DFT (r2SCAN) gives Fe$_{7}$Pt (Im$\bar{3}$m) a phonon contribution to the Helmholtz free energy (T = 50 K) of 39 meV/atom, a phonon contribution to the Helmholtz free energy (T = 100 K) of 37 meV/atom, a phonon contribution to the Helmholtz free energy (T = 200 K) of 23 meV/atom, a phonon contribution to the Helmholtz free energy (T = 298 K) of 0.0 meV/atom, a phonon contribution to the Helmholtz free energy (T = 600 K) of -114 meV/atom and a phonon contribution to the Helmholtz free energy (T = 1000 K) of -325 meV/atom.

DFT (r2SCAN) predicts that MnCoAl12 (Amm2) has a density of states at the Fermi level of 0.26 per eV per atom.

DFT (r2SCAN) predicts that SrPtO3 (Pnma) has an average Bader volume per Sr atom of 15.0 Å³, an average Bader volume per Pt atom of 12.6 Å³ and an average Bader volume per O atom of 11.7 Å³.

DFT (r2SCAN) gives HgZnS$_{2}$ (Pna2$_{1}$) (for T = 300 K) a phonon thermal conductivity along the a axis of 1.2 W/m-K, a lattice contribution to the b-axis thermal conductivity of 1.3 W/m-K and a lattice thermal conductivity along the c axis of 1.2 W/m-K.

DFT (r2SCAN) predicts that In$_{2}$SnO$_{5}$ (Pnma) (remark: without LO-TO splitting) has a highest optical phonon frequency at Γ of 953 cm⁻¹.

mBJ predicts that Ruddlesden-Popper strontium orthotitanate (I4/mmm) has a calculated band gap E$_{g}$ of 2.95 eV. Experiment gives it a band gap of 3.52 eV (powder, 295 K, diffuse reflectance).

PBEsol+SOC gives a Mn$_{5}$FeCo$_{4}$(110) slab (P4/mmm) (4.0 Å thick film) a density of electronic states g(E) within roughly 0.2 eV on either side of the Fermi level of 1.197 states/eV per atom, a highest spin magnetic moment among all atomic sites of 3.823 μ_B and a maximum on-site orbital magnetic moment (absolute value) of 0.115 μ_B.

PBEsol+DMFT at 600 K with a fixed double counting predicts that MnGaAl$_{2}$ (I4/mmm) has a proportion of states on the magnetic ions at the poorer edge of the DMFT band gap, defined as 0 if the gap is absent or set by a broad band of 0.00 %.

r²SCAN+rVV10 gives the cubic Cu$_{3}$VS$_{4}$(100)/cubic antiperovskite K$_{3}$OI(100) interface a shortest nearest-neighbour distance across the interface of 1.80 Å.

r²SCAN+rVV10 predicts that amorphous 58ZnO–42SnO$_{2}$ (mol%) (remark: a learned potential made the glass) has a mass density of 6.216 g/cc, a modulus of elasticity of 119.208 GPa, a ⟨CN_cation⟩ of 5.000, a mean nearest-neighbour bond distance of 2.035 Å and a formation energy per atom of -1.679 eV per atom.

DFT (LDA) predicts that MgZnSe$_{2}$ (P$\bar{6}$m2) (under uniaxial strain of +2% in the [0001] direction) (remark: without LO-TO splitting) has a highest optical phonon frequency at Γ of 335 cm⁻¹.

vdW-DF-cx gives fluorite-type strontium chloride (Fm$\bar{3}$m) a calculated band gap E$_{g}$ of 5.38 eV. Experiment gives it a band gap of 7.5 eV (Cl K and L2).